- Ba2Au3Zn4Sn [C222], Zn_Au^0 (4-fold site), calculated in a cell of 30 atoms: optPBE-vdW DOS within ~0.4 eV of E_F 0.494 states/eV per atom
- CaF2(110) deposited on cubic CdSe(110): r²SCAN+rVV10 work of separation 0.307 J/m^2, shortest interfacial contact distance 2.26 Å, interfacial dipole shift -1.06 eV
- MnPd12Cu6 [R-3]: DFT (r2SCAN) normalized volume derivative of the magnetic moment, (V/M)(dM/dV) 0.23, bulk modulus −V(∂P/∂V) 171 GPa
- Nb2RhSi2 [C2/m]: DFT (r2SCAN) worst-axis ρ_0λ 31.9 ×10⁻¹⁶ Ω m²
- Ta2RuPt [P4/mmm]: DFT (r2SCAN) Ta 5d partial density of states at the Fermi level per eV per Ta atom 0.87, Ru 4d partial density of states at the Fermi level per eV per Ru atom 0.54, Pt 5d partial density of states at the Fermi level per eV per Pt atom 0.23
- LaScNi2Si4 [Amm2]: DFT (r2SCAN) worst-axis ρ_0λ 23.4 ×10⁻¹⁶ Ω m²
- ordered Ba0.75Ca0.25S [Pmma]: DFT (r2SCAN) CBM effective mass 0.50 m₀
- Ca3Mg6Sb2NAs3 [P31m]: hybrid DFT (HSE06) E_form -0.91 eV/atom
- Ca2ZrS4 [Pbam], (0 1 0)-oriented surface, S termination above Ca: DFT (r2SCAN) surface energy per unit area 0.71 J/m^2
- MnPt2Ga2 [Pmmn]: DFT (r2SCAN) magnetic moment at the Mn site 4.02 μB
- VCrB4 [P6/mmm]: DFT (r2SCAN) T_MF 819 K, asymptotic Curie temperature 713 K, spin-wave bandwidth 296 meV
- LaPd3Ga9 [C2/m]: DFT (r2SCAN) first-neighbor distance r(Pd–Ga) 2.62 Å, nearest-neighbour Ga–Ga distance 2.63 Å, first-neighbor distance r(La–Ga) 3.18 Å
- SrZnSbF [P4/nmm], T = 300 K: DFT (r2SCAN) (remark: These force constants put the top of the spectrum at 290 cm⁻¹, where frozen waves give 316, so the fit is doubtful) median v_g of heat-carrying phonons along the κ_max direction 1.6 km s⁻¹, τ_median of heat carriers along the axis of largest κ 5.6 ps
- Ti2GaSi [Amm2]: DFT (r2SCAN) mean atomic volume 15.6 Å^3/atom
- SrMgPtZn2 [Imm2]: DFT (r2SCAN) shear modulus 23.2 GPa, Young's modulus (Y) 61.5 GPa, Poisson's ratio ν 0.32, density 6.87 g/cm3, bulk modulus −V(∂P/∂V) 58.0 GPa, universal anisotropy factor A_U 0.27
- orthorhombic PdS2 [Pbca], using the r²SCAN-relaxed structure: DD-r²SCANH with spin-orbit coupling calculated energy band gap 0.91 eV; vs experiment: band gap 0.7 eV
- DySe [Fm-3m], (111) surface, ending in Dy over Se: DFT (r2SCAN) electron work function 3.79 eV
- Pd2TiIn [P63/mmc]: DFT (r2SCAN) density of electronic states at ε_F 0.31 per eV per atom
- Li4Fe3TeO12 [P2]: r²SCAN+U E_form -1.50 eV/atom
- BaGe(SO4)2 [R-3m]: DFT (r2SCAN) energy above the ground-state hull 104 meV per atom, cohesion energy 4.73 eV/atom, density 4.29 g/cm3
- Mo10Si5P [I422]: DFT (r2SCAN) electric field gradient (EFG) V_zz at phosphorus nuclei 4.99 ×10²¹ V/m², (V_xx − V_yy)/V_zz at the P site 0.00
- Ca2MgV2O8·2H2O [P-1]: r²SCAN shifted to the HSE06 gap n(0) 1.87, high-frequency dielectric constant 3.51, optical constant n at 589 nm 1.91, Δn (long-wavelength limit) 0.062, optical birefringence at 589 nm 0.067, constringence 33
- MgZn2SeTe2 [P3m1]: DFT-PBEsol C13 30.39 GPa, C33 90.75 GPa, C44 15.78 GPa, Poisson's ratio (Hill) 0.323, polycrystalline longitudinal sound velocity 3.872 km s⁻¹, transverse sound velocity v_t of the polycrystalline aggregate 1.982 km s⁻¹
- PbSnCuSe3 [P21/m], on the lattice of BaSnCuSe3: hybrid DFT (HSE06) calculated energy band gap 0.00 eV
- CuIn3Sb2Te2 [P-4m2], T = 300 K: r²SCAN+rVV10 a-axis lattice thermal conductivity of a single 100 nm grain 3.7 W/(m·K), lattice thermal conductivity κ_L of an individual 100 nm crystallite along the b axis 3.7 W/(m·K), lattice thermal conductivity along the c axis within a single 100 nm grain 2.3 W/(m·K)
- NdUBr6 [Amm2]: r²SCAN+rVV10 shifted to the HSE06 gap real part of the refractive index for E ∥ a at 589 nm 2.15, b-axis refractive index at 589 nm 2.51, refractive index for 589 nm light polarised parallel to the c-axis 2.05
- Mg2Pt3Si [R-3m]: DFT (r2SCAN) N(E_F) with SOC 0.18 per eV per atom, spin-orbit-corrected cohesive energy E_coh 4.77 eV/atom
- Zn3Al7 [C2/m]: DFT (r2SCAN) real permittivity ε′ at 633 nm -36, imaginary dielectric function ε_2(633 nm) 43
- LiBa2AlSi2 [Ibam]: DFT (r2SCAN) interband part of Im ε(ω) at a photon energy of 3 eV 14, interband part of Im ε(ω) at a photon energy of 5 eV 5.9
- Ba3Mg4Ga4 [Immm]: DFT (r2SCAN) E_form -0.31 eV/atom
- C9H21Bi [Pc]: r²SCAN+rVV10 energy above the ground-state hull 105 meV per atom, cohesion energy 4.02 eV/atom, density 2.10 g/cm3, DFT+SOC formation energy -0.109 eV/atom
- NbRhCo3Ni [R3m]: DFT (r2SCAN) net magnetic moment μ 0.93 μ_B/atom